{"compound": "CuSn2", "space_group": "Pnma", "method": "r²SCAN", "ε′(633 nm)": -30, "imaginary part of the dielectric function at 633 nm": 27}
{"compound": "Ti6Mn5Co", "space_group": "Immm", "method": "r²SCAN", "T_C [K]": 740, "mean-field transition temperature T_MF [K]": 943, "Curie–Weiss θ [K]": 929}
{"compound": "CdCu2GeTe4", "space_group": "I-4", "method": "r²SCAN", "cell parameter a [Å]": 6.124, "c-axis length [Å]": 12.27, "D_calc [g cm⁻³]": 5.939, "average distance from each atom to its closest neighbor [Å]": 2.608, "min. Te–1NN distance [Å]": 2.559, "longest Te–neighbour distance in the first coordination sphere [Å]": 2.809, "experimental value": "CdCu2GeTe4 (tetragonal, I-42m): density = 6.05 g/cm³"}
{"compound": "Fe6CoAl", "space_group": "P4/mmm", "method": "r²SCAN", "bulk modulus K [GPa]": 174}
{"compound": "AgLaBaTe2Se", "space_group": "Cmcm", "system": "evaluated at temperature T = 300 K", "method": "r2SCAN+rVV10", "phononic part of the thermal conductivity for heat flow along the crystallographic a axis [W/(m K)]": 2.2, "b-axis lattice thermal conductivity [W/(m K)]": 1.4, "phonon thermal conductivity parallel to c [W/(m K)]": 1.6}
{"compound": "Rh5MnS", "space_group": "P4/mmm", "method": "r²SCAN", "remark": "metallic, and in good metals electrons carry most of the heat", "K/μ": 2.31, "speed of sound (longitudinal) [km s⁻¹]": 5.79, "transverse wave speed c_T [km s⁻¹]": 3.03, "average sound velocity [km s⁻¹]": 3.39, "Debye temperature (Θ_D) [K]": 419, "κ_ph,min [W/(m K)]": 1.1}
{"compound": "MoCaSr2O6", "space_group": "C2/m", "method": "r²SCAN", "electron effective mass m_n* (density of states) [mₑ]": 1.5, "effective density of states at the conduction band edge at 300 K [cm⁻³]": 4.5e+19, "energy offset of the second conduction band from the first [eV]": 0.60, "hole effective mass m_h* [mₑ]": 3.7, "valence band DOS mass [mₑ]": 5.0, "VB effective density of states at 300 K [cm⁻³]": 2.8e+20}
{"compound": "Cs3Hg2MnCl9", "space_group": "R-3m", "method": "r2SCAN+U+rVV10 shifted to the HSE06 gap", "long-wavelength limit of the optical refractive index n_∞": 1.86, "electronic part of the relative permittivity (ε_el)": 3.46, "real refractive index (589 nm)": 1.93, "optical birefringence (λ → ∞)": 0.008, "birefringence Δn at 589 nm": 0.016, "direct absorption onset at α = 1 μm⁻¹ [eV]": 2.62}
{"compound": "Pt8Al2Si", "space_group": "C2/m", "method": "r²SCAN", "remark": "metallic, and in good metals electrons carry most of the heat", "K/μ": 3.60, "speed of sound (longitudinal) [km s⁻¹]": 4.19, "transverse wave speed c_T [km s⁻¹]": 1.89, "average sound velocity [km s⁻¹]": 2.13, "Debye temperature (Θ_D) [K]": 256, "κ_ph,min [W/(m K)]": 0.72}
{"compound": "Rh2Ti3Zr", "space_group": "P4mm", "method": "r²SCAN", "C_abs/V of a small sphere in water (400–700 nm) [μm²/μm³]": 12, "C_abs/V of a small sphere in water (700–1350 nm) [μm²/μm³]": 3.9}
{"compound": "PtPd3Hf2", "space_group": "P4mm", "method": "r²SCAN", "5d-projected local density of states at the Fermi level per eV per hafnium atom": 0.90, "4d-projected local density of states at the Fermi level per eV per palladium atom": 0.15, "5d-projected local density of states at the Fermi level per eV per platinum atom": 0.18}
{"compound": "YBaKSi2O7", "space_group": "P2_1/c", "system": "antisite Ba on the K sublattice (Ba_K), in the growth environment that most promotes this defect", "method": "r2SCAN with HSE06 band edges", "remark": "further charges may be stable", "defect formation energy at mid-gap [eV]": -0.95}
{"compound": "Al6Rh5Ru", "space_group": "Immm", "method": "r²SCAN", "elastic stiffness C11 [GPa]": 387, "elastic stiffness C12 [GPa]": 130, "elastic stiffness C13 [GPa]": 135, "elastic stiffness C22 [GPa]": 390, "elastic stiffness C23 [GPa]": 131, "elastic stiffness C33 [GPa]": 387}
{"compound": "Mg2V2O7", "space_group": "P-1", "system": "-3% biaxial strain in the (010) plane", "method": "PBEsol", "static k value": 12.1, "experimental value": "unstrained Mg2V2O7 (P-1): static permittivity = 10.5 (polycrystal, microwave dielectric measurement)"}
{"compound": "Sc4SeS5", "space_group": "C2/m", "system": "Sc interstitial (Sc_i)", "method": "HSE06", "remark": "further charges may be stable", "charge-state transition level (+2/+3) referenced to the VBM [eV]": 0.83, "charge-state transition level (+2/+3) under the CBM [eV]": 0.16, "charge-state transition level (+1/+2) referenced to the VBM [eV]": 0.92, "charge-state transition level (+1/+2) under the CBM [eV]": 0.07, "charge-state transition level (0/+1) referenced to the VBM [eV]": 0.97, "charge-state transition level (0/+1) under the CBM [eV]": 0.02}
{"compound": "Ag4MgCa", "space_group": "F-43m", "method": "r²SCAN", "volume per atom [Å3/atom]": 20.5}
{"compound": "Ta3In2Se6", "space_group": "P-6m2", "method": "r2SCAN+rVV10", "V_zz(In) [×10²¹ V/m²]": 5.94, "η of the EFG at In": 0.00, "size of the In NMR quadrupolar coupling C_Q [MHz]": 111, "highest-frequency In NQR line [MHz]": 18.5}
{"compound": "zincite (ZnO)", "method": "r²SCAN", "electron effective mass m_n* (density of states) [mₑ]": 0.20, "effective density of states at the conduction band edge at 300 K [cm⁻³]": 2.2e+18, "energy offset of the second conduction band from the first [eV]": 4.51, "hole effective mass m_h* [mₑ]": 1.9, "valence band DOS mass [mₑ]": 2.9, "VB effective density of states at 300 K [cm⁻³]": 1.3e+20, "experimental value": "hole mass = 0.59 m_e (wurtzite)"}
{"compound": "Gd2SBr2", "space_group": "R-3m", "method": "r2SCAN+rVV10", "E_f [eV atom⁻¹]": -2.13}
{"compound": "LiSiB", "space_group": "P6_3mc", "method": "r²SCAN", "D_calc [g cm⁻³]": 2.45, "energy relative to competing phases [meV/atom]": 110, "cohesive energy (E_coh) [eV atom⁻¹]": 4.25}
{"compound": "CuClF10", "space_group": "P21/c", "method": "r2SCAN+rVV10", "effective mass of electrons at an angle of 16° to [10−1] [mₑ]": 2.1, "electron mass parallel to the b-axis [mₑ]": 2.4, "effective mass of electrons at an angle of 19° to [101] [mₑ]": 6.8}
{"compound": "CuPd3Sr4", "space_group": "Pmm2", "method": "r²SCAN", "NN Pd–Cu separation [Å]": 2.59, "first-neighbor distance r(Pd–Pd) [Å]": 2.80, "NN Sr–Pd separation [Å]": 3.12, "NN Sr–Cu separation [Å]": 3.14}
{"compound": "Hf4Sb2AsP(11-20) surface", "space_group": "P-3m1", "system": "9.5 Å thin film", "method": "HSE06", "vacuum work function [eV]": 4.03}
{"compound": "LaRh2GaSn", "space_group": "P4/nmm", "method": "r²SCAN", "La 5d electron count per atom (filled states)": 2.0, "occupied La 5d band center relative to the Fermi level [eV]": -2.54, "La 4f electron count per atom (filled states)": 0.2, "occupied La 4f band center relative to the Fermi level [eV]": -1.80, "Rh 4d electron count per atom (filled states)": 8.4, "occupied Rh 4d band center relative to the Fermi level [eV]": -2.52}